- Ba3AlO4F in I4/mcm: SevenNet-0+D3(BJ) (machine-learned potential) arithmetic mean of the Voigt and Reuss shear moduli 33.88 GPa, VRH Young's modulus 89.35 GPa, single-crystal elastic constant C11 114.0 GPa, single-crystal elastic constant C12 64.76 GPa, single-crystal elastic constant C13 59.40 GPa, single-crystal elastic constant C33 146.6 GPa
- cubic BaZrO3 in Pm-3m: hybrid DFT (HSE06) arithmetic mean of the Voigt and Reuss shear moduli 101.8 GPa, VRH Young's modulus 253.3 GPa, single-crystal elastic constant C11 321.1 GPa, single-crystal elastic constant C12 87.14 GPa, single-crystal elastic constant C44 92.77 GPa, Voigt-Reuss-Hill Poisson ratio ν_VRH 0.244; vs expt.: shear modulus = 103 GPa, Young's modulus = 243 GPa, Poisson's ratio = 0.237 (polycrystal, 96% dense, 298 K)
- W4Ni in I4/m: SevenNet-l3i5 (machine-learned potential) arithmetic mean of the Voigt and Reuss shear moduli 70.65 GPa, VRH Young's modulus 194.3 GPa, single-crystal elastic constant C11 361.4 GPa, single-crystal elastic constant C12 176.2 GPa, single-crystal elastic constant C13 232.9 GPa, single-crystal elastic constant C33 333.6 GPa
- Nb9S8 in P1: PET-OMat-S (machine-learned potential) arithmetic mean of the Voigt and Reuss shear moduli 57.16 GPa, VRH Young's modulus 145.8 GPa, Voigt-Reuss-Hill Poisson ratio ν_VRH 0.276, isotropic aggregate VP 5.659 km s⁻¹, polycrystalline shear wave velocity 3.148 km s⁻¹, Debye temperature from elastic constants 394.6 K